Crystal; Symmetry; System; Functional; Result; measured
RbCdYF6; P312, No. 149; -; PET-MAD-S 1.6 (machine-learned potential); mean atomic volume 20.1 A^3/atom; -
PbC2N2S2; C2/c, No. 15; -; r2SCAN; mean atomic volume 19.0 A^3/atom; volume 18.62 Å³/atom (diffraction)
CsIBr2; R-3m; -; r2SCAN+rVV10; "energy above the convex hull 122 meV atom⁻¹; atomization energy per atom 2.31 eV per atom; density 2.94 g/cc; formation enthalpy with spin-orbit coupling -1.014 eV per atom"; CsIBr2 (Pnma): density 4.25 g/cm³ (298 K)
Ti5Ni2Ge; I4/mcm, No. 140; -; r2SCAN; interband ε2 averaged over 800–2500 nm 46; -
C16H11N3; P-1, No. 2; -; r2SCAN+rVV10; "electron effective mass me* at 10° to [011] 3.3 m_0; electron effective mass me* at 13° to [01−1] 12 m_0; effective mass of electrons at an angle of 8° to the normal of the (100) plane 18 m_0"; -
CaAu8Zn4; I4/mmm, No. 139; -; r2SCAN; "Vzz at the Ca nucleus 1.21 ×10²¹ V/m²; Ca quadrupolar asymmetry parameter ηQ 0.00; magnitude of the Ca quadrupole coupling constant 1.20 MHz; highest Ca NQR frequency 0.257 MHz; Vzz at the Zn nucleus 3.28 ×10²¹ V/m²; Zn quadrupolar asymmetry parameter ηQ 0.57"; -
Ba2YSe3; C2/m, No. 12; at 300 kelvin; r2SCAN+rVV10; "3rd-order/2nd-order force ratio in percent for thermal displacements with classical statistics 18; percentage of the inverse lifetime of heat-carrying phonons due to four-phonon collisions 7; percentage of lattice thermal conductivity from wave-like tunnelling 3"; -
Mn3TeO8; C2/m, No. 12; -; r2SCAN+U+rVV10; "m*_DOS (electrons) 2.8 m_0; effective DOS Nc (T = 300 K) 1.2e+20 cm⁻³; CB1–CB2 separation within the CBM spin channel 0.24 eV; effective mass of a hole (m*h) 1.3 m_0; hole DOS effective mass 1.9 m_0; effective density of states for holes at T = 300 K 6.8e+19 cm⁻³"; -
mohite (dicopper tin trisulfide); -; -; r2SCAN+D4; formation energy from the elements -0.42 eV per atom; formation enthalpy -263.8 kJ/mol (powder, measured enthalpy of 2CuS + SnS reaction)
Hf2NbIn; P4/mmm, No. 123; -; r2SCAN; "stiffness matrix element C11 154 GPa; stiffness matrix element C12 111 GPa; stiffness matrix element C13 91.4 GPa; stiffness matrix element C33 145 GPa; stiffness matrix element C44 80.2 GPa; stiffness matrix element C66 68.0 GPa"; -
M-type LuTaO4; C2/c; Ta on Lu's site; r2SCAN with HSE06 band edges; "zero-phonon energy for hole capture at a centre of charge +1 3.99 eV; lattice reorganization energy λ (h⁺ capture, initial q = +1) 0.90 eV; average vibrational quantum for hole capture by a center of charge +1 74 meV; HR factor S, lower limit (h⁺ capture, charge state +1) 12.2; classical barrier height Eb for nonradiative h⁺ capture at q = +1 2.64 eV; Eem (radiative h⁺ capture, initial charge +1) 3.08 eV"; -
Si2BP; I-42d, No. 122; -; Boltzmann equation in r2SCAN+rVV10; "fractional contribution of intermode tunnelling to κph at T = 300 K from the phonon Boltzmann equation in r2SCAN 0.00 %; ratio of maximum to minimum directional lattice thermal conductivity at 300 K from the Boltzmann transport equation with the r2SCAN functional 1.01; minimum principal component of κph(300 K) from the BTE at the r²SCAN level 163.01 W m⁻¹ K⁻¹; r2SCAN BTE mode-averaged phonon linewidth normalized by frequency at 300 K 0.20 %; lattice thermal conductivity (κxx + κyy + κzz)/3 at 300 K (r2SCAN, BTE) 163.76 W m⁻¹ K⁻¹"; -